DFT results

TaV2O6 in Amm2 was studied in HSE06 hybrid DFT, where its calculated least direct gap equals 1.51 eV and its calculated band gap with spin-orbit coupling equals 1.39 eV.
Within r2SCAN+rVV10, a MgCu2(111)/Ti(0001) junction is found to have a work of separation of 4.02 J/m², a shortest distance across of 2.60 Å and a contact potential of -0.209 eV.
The Cl_O defect in Zn2As2O7 (zinc pyroarsenate) in C2/c (at (0.05, 0.35, 0.44), Wyckoff 8f) was studied in r2SCAN with HSE06 band edges, where its transition level above valence band (+1/-1) equals 2.74 eV and its transition level below conduction band (+1/-1) equals 1.46 eV.
Within r2SCAN meta-GGA, Cu2NiSn in P4/mmm is found to have a colour CIELAB (L*) of 79, a colour CIELAB (a*) of -2, a colour CIELAB (b*) of 6 and a colour CIELAB (C*) of 6.
Within DFT-LDA, YTaN2O in P3221 (remark: doubtful: it includes the strain energy of another functional's geometry) is found to have a formation energy of -2.25 eV per atom.
SrCuIrO6 in C2 was studied in r2SCAN shifted to the HSE06 gap, where its refractive index at long wavelengths equals 2.72, its electronic permittivity equals 7.40, its refractive index at 589 nm equals 3.12, its birefringence at long wavelengths equals 0.495, its birefringence at 589 nm equals 0.709 and its onset of direct absorption at 1 per μm equals 1.72 eV.
the Ag2CdSiTe4 (001) surface in I-42m was studied in r2SCAN+rVV10, where its surface ionization energy equals 5.14 eV.
Within r2SCAN meta-GGA, Ti12PtIn3 in P4/mmm is found to have a mean Bader charge (Ti) of 0.66 e, a mean Bader charge (Pt) of -2.83 e and a mean Bader charge (In) of -1.71 e.
Pmmn Cu3Al(001) on Fm-3m BaTe(100) was studied in r2SCAN+rVV10 with HSE06 band edges (remark: this method failed a lab check: a barrier's change between two metals on one substrate), where its electron barrier equals 0.573 eV and its hole barrier equals 1.47 eV.
Within r2SCAN meta-GGA, LaTeO4F in C2/m is found to have a calculated least direct gap with spin-orbit coupling of 3.77 eV.
Within r2SCAN+U, La2MgNiO6 in R-3 is found to have an electron Frohlich coupling of 2.36, an electron polaron binding of 128 meV, an electron polaron mass of 2.1 m_e, a hole Frohlich coupling of 3.06, a hole polaron binding of 170 meV and a hole polaron mass of 4.8 m_e.
Within r2SCAN+rVV10, La6AuAs5 in C2/m is found to have an interband ε2 (3 eV) of 8.2 and an interband ε2 (5 eV) of 8.2.
a LaCuO3(01-12) contact to MoO3(100) was studied in r2SCAN+rVV10 with HSE06 band edges (remark: this method failed a lab check: a barrier's change between two metals on one substrate), where its electron barrier equals 0.289 eV and its hole barrier equals 2.91 eV.
Within r2SCAN+rVV10, Sc5GaTe4 in I4/m is found to have a shear modulus of 41 GPa and a Young's modulus of 102 GPa.
Within GGA-PBEsol, Zr4WC4 in I4/m is found to have a density of states within about 0.2 eV of the Fermi level of 0.404 states/eV per atom, a shear modulus (Hill average) of 147.2 GPa, a Young's modulus (Hill average) of 360.5 GPa, an elastic constant C11 of 460.7 GPa, an elastic constant C12 of 109.1 GPa and an elastic constant C13 of 97.97 GPa.
Pb3Zn3WO6(PO4)2 in P321 was studied in r2SCAN meta-GGA (remark: signs depend on the cell's orientation), where its ions' part of the Pockels coefficient (r11) equals 5.45 pm/V and its ions' part of the Pockels coefficient (r41) equals 0.38 pm/V.
Mo3Te4 in R-3 was studied in HSE06 hybrid DFT, where its calculated band gap with spin-orbit coupling equals 0.00 eV. As measured, it has a band gap of 0 eV (hR15, a metal, no gap).
Within r2SCAN meta-GGA, LiPr4CuO8 in Cmmm is found to have an electron effective mass of 3.10 electron masses.
Fr2AsOF5 in I4mm was studied in MVS, where its calculated band gap equals 4.60 eV.
Within r2SCAN+rVV10, C16H20O3S in Cc is found to have an electrons per atom (filled shells, S 3p) of 1.6 and a band centre from the valence band top (filled shells, S 3p) of -7.15 eV.
Within QSGW, rhombohedral lanthanum aluminate in R-3c (under +0.75% shear between [1-100] and [11-20]) (remark: doubtful: the cell may not be fully relaxed) is found to have a calculated band gap of 6.23 eV. Experiment gives unstrained LaAlO3 (R-3c) a band gap of 5.6 eV (single crystal, optical measurement).
CsPa2Cl8 in P-1 was studied in r2SCAN+rVV10, where its site moments (Pa) equals 1.27 μB.
Within HSE06+BSE, Ta2O5 (tantalum pentoxide) in C2/m (under +4.5% shear between [001] and [010]) is found to have a binding energy of the lowest direct exciton of 0.759 eV, an energy of the lowest bright exciton of 4.063 eV, an onset of strong absorption (10 per μm) of 3.924 eV, a reflectance at 589 nm of 12.18 % and a refractive index at 589 nm of 2.072. In experiments on unstrained Ta2O5 (phase not stated), the refractive index is 2.28 (at 400 nm).
Within r2SCAN+rVV10, SrSn2Se3 in Pmc21 is found to have a mean Bader basin volume (Sr) of 19.4 Å³, a mean Bader basin volume (Sn) of 24.5 Å³ and a mean Bader basin volume (Se) of 33.5 Å³.